DFT results

KTlTeSe4 in Cm by r2SCAN with spin–orbit coupling => electronic band gap at the r2SCAN+SOC level 0.78 eV
As2 Er1 Li3 in P-3m1, trigonal by DFT (r2SCAN) => formation energy per atom -1.15 eV atom⁻¹
Cu2 O3 Sr1 in Cmmm, orthorhombic, (101) slab, top layer Cu2 O3 Sr1, then Cu2 O3 Sr1, from the bulk band edges by DFT (r2SCAN) => surface electron affinity χ 3.33 eV
ordered Zn0.5Hg0.5Te in P3m1, trigonal, +3% (11-20) biaxial strain by DFT-PBEsol => theoretical bandgap 0.00 eV
B1 Cl2 K1 O3 Zn2 in R32, rhombohedral by the study of doping limits (r2SCAN, against HSE06's band edges) => n-type Fermi-level pinning position below the conduction band edge 1.01 eV
Sr2Ir(OH)8 in P21/c by DFT (r2SCAN) => Ir local moment 0.50 μB
CuAu-ordered GaAs0.5Sb0.5 in P-4m2, tetragonal by DFT (LDA) => formation energy per atom -0.19 eV atom⁻¹
YPtSi2 in Immm by DFT (r2SCAN) => 44 component of the elastic stiffness tensor in Voigt notation 97.2 GPa, 55 component of the elastic stiffness tensor in Voigt notation 58.9 GPa, 66 component of the elastic stiffness tensor in Voigt notation 76.9 GPa
C1 S2 in P4_2/mnm, tetragonal, +0.75% (001) biaxial strain by r2SCAN+D3(BJ) (remark: without LO-TO splitting) => maximum zone-center phonon frequency (no LO-TO splitting) 1544 cm-1 [experimental value: unstrained C1 S2 (Cmce): highest zone-centre phonon 1530 cm⁻¹ (ATR infrared)]
Cs1 Fe1 H6 Mg1 Rb1 in P3m1, trigonal by HSE06+BSE => lowest dipole-allowed exciton energy 2.919 eV
Ce1 Fr1 Te3 Zn1 in Cmcm, orthorhombic by r2SCAN+rVV10 => mean Bader charge on francium atoms 0.79 e, mean Bader charge on cerium atoms 1.70 e, mean Bader charge on zinc atoms 0.53 e, mean Bader charge on tellurium atoms -1.01 e
Ca2 F6 Rb1 Tl1 in Fm-3m, cubic by r2SCAN shifted to the HSE06 gap => threshold energy for direct absorption of 10 per micrometer 6.85 eV, α at 589 nm (direct transitions only) 0.00 per μm, η_max of an ideal 0.5 μm thick solar cell (direct transitions only) 0.0 %
ordered Ba0.25Sr0.75ZrO3 in Pm, monoclinic by G₀W₀@r2SCAN => theoretical E_g^QP (G₀W₀) 5.71 eV
ordered Mg0.5Hg0.5Se in P1, triclinic, at T = 300 K by r2SCAN+rVV10 => a-axis κ_ph within one 100 nm crystallite 0.98 W/mK, intragrain lattice thermal conductivity along b for a grain size of 100 nm 0.40 W/mK, lattice thermal conductivity along the c axis within a single 100 nm grain 0.44 W/mK
Cr1 Hg1 O4 in P2_1/c, monoclinic by DFT (r2SCAN) => V/N 14.8 Å3/atom
Ge1 Mg8 Pt2 in Immm, orthorhombic by DFT (r2SCAN) => d_NN(Mg–Pt) 2.72 Å, Mg–Mg nearest-neighbor distance 2.78 Å, d_NN(Mg–Ge) 2.82 Å